Simulation summary

r²SCAN run on Pt3Si in C2/m finished: S_vib(50 K) = 20.4 J/(mol K), S_vib(100 K) = 56.4 J/(mol K), S_vib(200 K) = 110.4 J/(mol K), S_vib(298 K) = 146.4 J/(mol K), S_vib(600 K) = 214.0 J/(mol K), S_vib(1000 K) = 264.4 J/(mol K)
PET-OMAD-S (machine-learned potential) run on tetragonal InGa2AlAs4 in I-4 finished: min. optical phonon freq. at Γ (imag. as negative) = 60.47 1/cm, orientation-averaged linear thermal expansion coefficient α_L(300 K) = 5.277 ppm/K, mean Gruneisen parameter ⟨γ⟩ (300 K) = 0.605, constant-pressure heat capacity at 300 K = 186.16 J/(mol K), entropy at 298.15 K = 272.96 J/(mol K)
r²SCAN, harmonic run on cubic Sc2O3 in Ia-3 finished: vibrational contribution to the entropy at 298 K using the r²SCAN functional = 77.5 J/(mol K), highest zone-centre mode frequency from r²SCAN, neglecting LO–TO splitting = 667 1/cm, wavenumber of the largest imaginary mode at the r²SCAN level (written as negative, 0 if absent) = 0 1/cm, r2SCAN wavenumber of the lowest Γ-point optical phonon (negative when imaginary) = 165 1/cm, average phonon frequency ⟨ω⟩ calculated with r2SCAN = 378 1/cm, r2SCAN zero-point vibrational energy = 70.4 meV per atom; vs measured: standard entropy 77 J/(mol K) (298.15 K, evaluated compilation), highest zone-centre phonon 669 cm⁻¹ (powder, Raman)
r²SCAN+U run on triclinic ScTi2VO6 in P1 finished: S_vib(50 K) = 4 J/(mol K), S_vib(100 K) = 26 J/(mol K), S_vib(200 K) = 96 J/(mol K), S_vib(298 K) = 163 J/(mol K), S_vib(600 K) = 313 J/(mol K), S_vib(1000 K) = 434 J/(mol K)
PBEsol+DMFT run on hexagonal Ta5VN6 in P-6 finished: electronic specific heat coefficient = 2.76 mJ/(mol K²)
r²SCAN+rVV10 run on melt-quenched amorphous S5Sb40Se55 (remark: a learned potential made the glass) finished: vibrational contribution to the entropy at 300 K = 5.38 k_B per atom, ZPVE = 22.4 meV per atom
PBEsol+DMFT run on Pd3Al in P63/mmc finished: electronic specific heat coefficient = 2.796 mJ/(mol K²)
r²SCAN run on hcp Rh in P6_3/mmc finished: entropy at 298.15 K = 33.19 J/(mol K); vs measured: Rh (Fm-3m): standard entropy 31.51 J/(mol K) (298 K)
r²SCAN run on monoclinic Cu5F8 in C2/m finished: distance to the convex hull = 122 meV per atom, E_coh = 3.61 eV atom⁻¹, D(E_F) = 0.58 per eV per atom, unrenormalized Sommerfeld coefficient γ_0 = 17.8 mJ/(mol K²), theoretical density = 4.64 g/cm³
r²SCAN run on Ag2SiP2 in I-42d finished: S_vib(50 K) = 29.5 J/(mol K), S_vib(100 K) = 66.5 J/(mol K), S_vib(200 K) = 124.0 J/(mol K), S_vib(298 K) = 165.5 J/(mol K), S_vib(600 K) = 247.0 J/(mol K), S_vib(1000 K) = 309.5 J/(mol K)
r²SCAN+rVV10, harmonic, at constant volume run on cubic Pb31SnSe32 in Pm-3m, element: Sn finished: C_V(298 K) from r2SCAN harmonic phonons = 1574 J/(mol K)
PBEsol+DMFT run on trigonal Ni2CoCuIn2 in P3m1, (0001) in-plane biaxial strain of +3% finished: electronic specific heat coefficient = 20.430 mJ/(mol K²)
r²SCAN run on tetragonal PdCu4Al5 in P4/mmm finished: distance to the convex hull = 44 meV per atom, E_coh = 4.10 eV atom⁻¹, D(E_F) = 0.21 per eV per atom, unrenormalized Sommerfeld coefficient γ_0 = 5.0 mJ/(mol K²), theoretical density = 6.23 g/cm³
r²SCAN+rVV10 run on Cu2SnTe3 in Fdd2 finished: distance to the convex hull = 20 meV per atom, E_coh = 3.35 eV atom⁻¹, D(E_F) = 0.05 per eV per atom, unrenormalized Sommerfeld coefficient γ_0 = 0.72 mJ/(mol K²), theoretical density = 6.16 g/cm³, spin-orbit-corrected formation energy per atom = -0.143 eV atom⁻¹; vs measured: Cu2SnTe3 (cubic, F-43m): density 6.29 g/cm³ (X-ray density, X-ray diffraction); Cu2SnTe3 (phase not stated): formation enthalpy -118.7 kJ/mol (298 K, EMF)
PBEsol run on wolframite-type ScNbO4 in P2/c finished: min. optical phonon freq. at Γ (imag. as negative) = 137.3 1/cm, orientation-averaged linear thermal expansion coefficient α_L(300 K) = 3.821 ppm/K, mean Gruneisen parameter ⟨γ⟩ (300 K) = 0.725, constant-pressure heat capacity at 300 K = 113.34 J/(mol K), entropy at 298.15 K = 104.40 J/(mol K)
r²SCAN run on CaNi2CuGa4 in R-3m finished: distance to the convex hull = 101 meV per atom, E_coh = 3.67 eV atom⁻¹, D(E_F) = 0.39 per eV per atom, unrenormalized Sommerfeld coefficient γ_0 = 7.36 mJ/(mol K²), theoretical density = 6.49 g/cm³